Computed values

| Compound | Space group | Case | experimental value | Theory | Remark | Result |
|---|---|---|---|---|---|---|
| Ta₂Nb | C2/m | - | - | optB88-vdW | - | electronic DOS in a window of about ±0.4 eV centered on the Fermi energy 1.355 states/eV per atom |
| Al₅Zn | Pmma | - | - | WC | - | electronic DOS in a window of about ±0.4 eV centered on the Fermi energy 0.375 states/eV per atom |
| Y₂NiPdAs₂ | Pmc2₁ | -0.8% [010] uniaxial strain | - | TASK | - | electronic DOS in a window of about ±0.4 eV centered on the Fermi energy 0.307 states/eV per atom |
| SrIrIn6 | Pmma | neutral Sr-on-In antisite (site 1 of 5), 32-atom cell | - | r2SCAN+SOC | - | electronic DOS in a window of about ±0.4 eV centered on the Fermi energy 0.310 states/eV per atom |
| D019 MoCo₃ | P6₃/mmc | - | - | HISS | - | electronic DOS in a window of about ±0.4 eV centered on the Fermi energy 0.468 states/eV per atom; DOS spin polarization near EF 7.42 %; maximum local spin moment 1.941 μB |
| YSc₂Zn | P4/mmm | - | - | HSE | - | electronic DOS in a window of about ±0.4 eV centered on the Fermi energy 0.855 states/eV per atom |
| MgAgCu₂ | I4̄m2 | neutral antisite Cu on the Ag sublattice, 32-atom simulation cell | - | r²SCAN | - | electronic DOS in a window of about ±0.4 eV centered on the Fermi energy 0.283 states/eV per atom |
| Ta2NbWS8 | P-6m2 | - | - | r2SCAN+D3(BJ) | - | electronic DOS in a window of about ±0.4 eV centered on the Fermi energy 0.483 states/eV per atom |
| Ir3Cu4Al3 | P-1 | Ag substituting for Cu (next to 4 Al, 4 Cu and 3 Ir), 1 in 12 | - | OFR2 | - | electronic DOS in a window of about ±0.4 eV centered on the Fermi energy 0.440 states/eV per atom |
| Pd₅Si | Cmcm | - | - | HSEsol | - | electronic DOS in a window of about ±0.4 eV centered on the Fermi energy 0.453 states/eV per atom |
| SrAu4Sb | F-43m | neutral Sb vacancy, 24-atom cell | - | DFT-LDA | - | electronic DOS in a window of about ±0.4 eV centered on the Fermi energy 0.361 states/eV per atom |
| Ga7AlN6P2 | P3m1 | neutral Al interstitial, 48-atom cell | - | HISS | - | electronic DOS in a window of about ±0.4 eV centered on the Fermi energy 0.058 states/eV per atom |
| L12 CrPt3 | Pm-3m | - | ordered moment 2.88 μB (for Cr, polarized neutron diffraction) | optB86b-vdW | - | electronic DOS in a window of about ±0.4 eV centered on the Fermi energy 1.128 states/eV per atom; DOS spin polarization near EF 59.56 %; maximum local spin moment 2.745 μB |
| Zr₄RhCu | Cmmm | - | - | mBEEF | - | electronic DOS in a window of about ±0.4 eV centered on the Fermi energy 0.642 states/eV per atom |
| MoPt3 | P4/mmm | - | - | HSEsol | - | electronic DOS in a window of about ±0.4 eV centered on the Fermi energy 0.581 states/eV per atom |
| Mn₂Fe₄Co₃Ni₃ | Pm | - | - | GGA-PBEsol | doubtful | electronic DOS in a window of about ±0.4 eV centered on the Fermi energy 1.317 states/eV per atom; DOS spin polarization near EF 10.23 %; maximum local spin moment 2.405 μB |